- tetragonal BeK3F5 (I4/mcm): r²SCAN (remark: without LO-TO splitting) ω_max(Γ) 840 cm^-1
- monoclinic AgZnS2O8 (C2/m): r²SCAN (remark: has imaginary modes; without LO-TO splitting) ω_max(Γ) 1190 cm^-1
- cubic K2B6H6 (Fm-3m): r²SCAN (remark: without LO-TO splitting) ω_max(Γ) 2581 cm^-1
- orthorhombic PtLa (Cmcm): r²SCAN (remark: without LO-TO splitting) ω_max(Γ) 126 cm^-1
- BaSi2 (P4332), -1.5% biaxial strain in the (001) plane: GGA-PBEsol (remark: without LO-TO splitting) ω_max(Γ) 381 cm^-1; vs expt.: BaSi2 (orthorhombic, Pnma): highest zone-centre phonon 486 cm⁻¹ (film, Raman microscopy)
- NbMo2CrO6 (R3), on the lattice of VMo2CrO6: r²SCAN (remark: doubtful; without LO-TO splitting) ω_max(Γ) 748 cm^-1
- cubic Co4B6O13 (I-43m): r2SCAN+U (remark: without LO-TO splitting) ω_max(Γ) 1082 cm^-1
- orthorhombic NiY2Si (Amm2): HSE (remark: without LO-TO splitting) ω_max(Γ) 298 cm^-1
- CuInSe2 (P3m1): LDA (remark: without LO-TO splitting) ω_max(Γ) 235 cm^-1; vs expt.: CuInSe2 (I-42d): highest zone-centre phonon 212 cm⁻¹ (unpolarised far-infrared reflectivity)
- CaV2O5 (Cmcm): r2SCAN+U (remark: without LO-TO splitting) ω_max(Γ) 1011 cm^-1; vs expt.: CaV2O5 (Pmmn): highest zone-centre phonon 956 cm⁻¹ (unpolarized infrared reflectivity)
- monoclinic Sn3Ni8 (C2/m): SevenNet-0 (machine-learned potential) (remark: without LO-TO splitting) ω_max(Γ) 215 cm^-1
- Ge6SiO8 (F-43m): MACE-MPA-0 (machine-learned potential) (remark: without LO-TO splitting) ω_max(Γ) 806 cm^-1